Calculated properties

Q: What does r²SCAN give for LaCdPO (R-3m, rhombohedral)?
A: The E_hull is 0.0 meV atom⁻¹, the E_coh is 4.80 eV atom⁻¹ and the density ρ is 6.06 g cm⁻³.

Task: estimate the r²SCAN+U+rVV10 result for Rb2GaTiBr6 (P21/c, monoclinic).
Answer: average Bader volume per Rb atom 29.1 Å³, average Bader volume per Ga atom 21.7 Å³, average Bader volume per Ti atom 10.5 Å³ and average Bader volume per Br atom 38.9 Å³

Task: estimate the r²SCAN+U result for CaCoCmO4 (I4mm, tetragonal).
Answer: me* 0.76 m_e

Task: estimate the HSE06+D3 result for CaPO3F·2H2O (P-1, triclinic).
Answer: volume per atom 10 Å³/atom
In experiments on it, the volume is 10.41 Å³/atom (diffraction).